Simulation summary

According to r2SCAN+rVV10, Ge_As in Al2AsIn2P3 (space group Fmm2, No. 42) (site fraction 1/4) (remark: doubtful: it includes the strain energy of another functional's geometry) has a substitutional energy of 1.98 eV.

At the PET-OMat-S (machine-learned potential) level, AlCu3Ni2 (space group P3m1, No. 156) (lattice fixed to that of Ru3AlNi2) shows a softest optical mode frequency at q = 0 (negative if unstable) of 63.16 1/cm.

According to r2SCAN + SOC, AlF6NaZn (space group P-31c, No. 163) has a r²SCAN energy gap with spin-orbit interaction of 6.46 eV.

At the DFT-HSE06 level, Cl_i in non-crystalline Zr2Al2O7 (remark: this method missed its lab check; a learned potential made the glass) shows a standard deviation over sites of the vertical charge transition level above the VBM, charge 0 to -1 of 0.18 eV.

According to DFT-r2SCAN, La2O2Sb (space group I4/mmm, No. 139) has a Re εr at 633 nm wavelength of 2.3 and an ε″(633 nm) of 0.31.

At the DFT-r2SCAN level, Co3Ni2Ir4 (space group C2/m) shows a Co 3d contribution to N(EF) in states per eV per Co atom of 0.85, a Ni 3d contribution to N(EF) in states per eV per Ni atom of 0.90 and an Ir 5d contribution to N(EF) in states per eV per Ir atom of 0.91.

According to HSE06 + SOC, p-type carriers in BaB4O7 (barium tetraborate) (space group Pnma, No. 62) has a thermoelectric power (TEP) at 900 K with doping of 1e+18 per cubic centimetre of 807 μV/K, a thermoelectric power (TEP) at 900 K with doping of 1e+19 per cubic centimetre of 609 μV/K, a thermoelectric power (TEP) at 900 K with doping of 1e+20 per cubic centimetre of 410 μV/K and a thermoelectric power (TEP) at 900 K with doping of 1e+21 per cubic centimetre of 211 μV/K.

According to DFT-r2SCAN, CaN4ZnZr2 (space group Cmcm, No. 63) (calculated at 300 K) has a 50% thermal conductivity accumulation frequency at 100 nm grain size of 143 1/cm and a 90% thermal conductivity accumulation frequency at 100 nm grain size of 374 1/cm.

At the r2SCAN+rVV10 shifted to the HSE06 gap level, LuI3 (lutetium triiodide) (space group R-3, No. 148) shows an optical absorption edge at 1 μm⁻¹ (direct transitions only) of 4.21 eV, a calculated absorption onset relative to the band gap of 0.32 eV, an optical absorption edge at 10 μm⁻¹ (direct transitions only) of 4.39 eV, an absorption coefficient at 589 nm from direct transitions of 0.00 per μm and a maximum theoretical PV efficiency for a 0.5-micrometer-thick absorber (direct absorption only) of 0.0 %.

According to r2SCAN with the gap of HSE06, with independent particles, Hf3O8Sn (space group P2, No. 3) has a film k at 193 nm of 0.21 and an optical constant n of the film at a wavelength of 193 nm of 2.58.

According to MACE-MPA-0 (machine-learned potential), NbMo3C2N2 (space group P-3m1) has an atomic volume of 10.5 Å³/atom.

At the DFT-r2SCAN level, Zn2V2O7 (zinc pyrovanadate) (space group P-1, No. 2) shows an energy above the convex hull of 13 meV atom⁻¹, a cohesive energy (E_coh) of 5.16 eV/atom and a volumetric mass density of 4.22 g/cc.

According to HSE06 + SOC, negative charge carriers (e⁻) in langasite-type Ga5HfLa3O14 has a maximum PF/τ at 300 K of 2.7 ×10¹⁰ W/(m K² s), a maximum PF/τ at 600 K of 7.5 ×10¹⁰ W/(m K² s) and a maximum PF/τ at 900 K of 14 ×10¹⁰ W/(m K² s).

According to DFT-r2SCAN, Fe2O3Se2Sm2 (space group I4/mmm, No. 139) has an electron band mass of 18.00 m_0.

According to r2SCAN+rVV10, GeTe2 (germanium ditelluride) (space group I-42d, No. 122) has a vibrational free energy F_vib at T = 50 K of 20 meV atom⁻¹, a vibrational free energy F_vib at T = 100 K of 12 meV atom⁻¹, a vibrational free energy F_vib at T = 200 K of -18 meV atom⁻¹, a vibrational free energy F_vib at T = 298 K of -60 meV atom⁻¹, a vibrational free energy F_vib at T = 600 K of -231 meV atom⁻¹ and a vibrational free energy F_vib at T = 1000 K of -519 meV atom⁻¹.

According to r2SCAN+U, CoF6GaNa (space group P-31c, No. 163) has an average partial charge on sodium by Bader partitioning of 0.92 e, an average partial charge on cobalt by Bader partitioning of 1.55 e, an average partial charge on gallium by Bader partitioning of 2.19 e and an average partial charge on fluorine by Bader partitioning of -0.78 e.

According to r2SCAN + SOC, negative charge carriers (e⁻) in Na2CaP2O7 (disodium calcium diphosphate) (space group P-1, No. 2) has a thermoelectric power (TEP) at 600 K with doping of 1e+18 per cubic centimetre of -502 μV/K, a thermoelectric power (TEP) at 600 K with doping of 1e+19 per cubic centimetre of -306 μV/K and a thermoelectric power (TEP) at 600 K with doping of 1e+20 per cubic centimetre of -130 μV/K.

At the DFT-r2SCAN level, Fe2MgNi3Sb3 (space group I-4m2, No. 119) shows a maximum atomic magnetic moment μ_max of 3.30 Bohr magnetons, a spontaneous magnetization of 0.00 T, an absolute spin polarisation at the Fermi level of 0.00 % and an energetic preference for ferromagnetism over the lowest-lying alternative ordering of -24 meV per magnetic atom.

According to DFT-r2SCAN, CaMg3O4 (space group Pm-3m, No. 221) has a calculated band gap Eg of 4.42 eV.

According to r2SCAN + SOC, Cu2MoTe4 (space group I-42m, No. 121) (remark: The undoped crystal's own electrons and holes change the coefficient by 10 μV/K or more up to 10¹⁹ per cm³ at 600 K and up to 10²⁰ at 900 K, and the second set's often at heavier doping and lower temperature too. Those values hang on the gap, and on giving electrons and holes the same relaxation time. r2SCAN usually makes a gap too narrow. HSE06 gives these bands a gap of 0.71 eV) has an electrical conductivity per relaxation time σ/τ of the undoped material at 300 K of 0.00071 ×10¹⁸ per Ω m s, an electrical conductivity per relaxation time σ/τ of the undoped material at 600 K of 0.13 ×10¹⁸ per Ω m s and an electrical conductivity per relaxation time σ/τ of the undoped material at 900 K of 0.96 ×10¹⁸ per Ω m s.

According to DFT-r2SCAN, the (11-20) surface of HfNb3O6 (space group R-3) (ending in O over O (out of NbO2), NbO (out of NbO2) and NbO) has a surface formation energy of 1.36 J m⁻².

When CoSb3 (Im-3) is measured, the band gap is 0.23 eV (skutterudite). At the DFT-HSE06 level, cobalt triantimonide skutterudite (at the r²SCAN equilibrium geometry) shows a calculated band gap Eg of 0.78 eV.

According to DFT-r2SCAN, Ga2HfZr (space group Amm2, No. 38) has a Hf 5d contribution to N(EF) in states per eV per Hf atom of 0.81, a Zr 4d contribution to N(EF) in states per eV per Zr atom of 0.86, a Ga 4s contribution to N(EF) in states per eV per Ga atom of 0.004 and a Ga 4p contribution to N(EF) in states per eV per Ga atom of 0.12.

At the r2SCAN+rVV10 level, bilayer NiCl2O8 shows a work of adhesion of 0.187 J m⁻², an interlayer sliding stiffness of 58.1 GPa/nm and a vertical distance between the layers' facing surface atoms of 0.763 Å.

As measured, RbPO2F2 (Pnma) has a volume of 17.12 Å³/atom (diffraction). According to DFT-r2SCAN, RbPO2F2 (space group Pnma) has an atomic volume of 16.8 Å³/atom.

At the DFT-r2SCAN level, Ga2MgO6Ti (space group R3, No. 146) shows a total (electronic + ionic) dielectric constant of 17.3.

At the DFT-r2SCAN level, Na2Y2O(BO3)2 (space group P21/c) (at 300 K) shows a phononic part of the thermal conductivity of 1.4 W/(m·K), an isotopically pure κph of 1.5 W/(m·K), a lattice thermal conductivity at a grain size of 100 nm of 1.3 W/(m·K), a thermal diffusivity of the lattice of 0.57 mm²/s and a CV of 2.55 MJ/(m³ K).

According to diffusion Monte Carlo on cohesion (with LDA's fixed nodes, against r2SCAN), wurtzite aluminium nitride (space group P6_3mc, No. 186) has a DMC correction to E_coh of 0.02 eV/atom.

According to DFT-r2SCAN, Mg8SiSn3 (space group Pm-3m, No. 221) has an energy above the convex hull of 14 meV atom⁻¹, a cohesive energy (E_coh) of 2.58 eV/atom, a volumetric mass density of 3.26 g/cc and a ΔEf with SOC of -0.233 eV/atom.

According to DFT-r2SCAN, Al2AsPSi2 (space group Cm, No. 8) has a calculated band gap Eg of 1.32 eV.

According to DFT-r2SCAN, AuCu2Ni2Zn2 (space group C2/m, No. 12) has an absolute value of the nuclear quadrupole coupling constant of copper of 9.16 MHz, a frequency of the uppermost Cu NQR line of 4.80 MHz, an EFG Vzz (Zn) of 1.78 ×10²¹ V/m², a Zn-site field-gradient asymmetry parameter of 0.21, an absolute value of the nuclear quadrupole coupling constant of zinc of 5.25 MHz and a frequency of the uppermost Zn NQR line of 1.56 MHz.

According to r2SCAN+rVV10, C14H16N2OS (space group P2_1, No. 4) has a number of 2p electrons per carbon atom in filled states of 2.9, an occupied C 2p band center relative to the valence band maximum of -4.57 eV, a number of 1s electrons per hydrogen atom in filled states of 0.7, an occupied H 1s band center relative to the valence band maximum of -5.24 eV, a number of 2p electrons per oxygen atom in filled states of 4.2 and an occupied O 2p band center relative to the valence band maximum of -4.59 eV.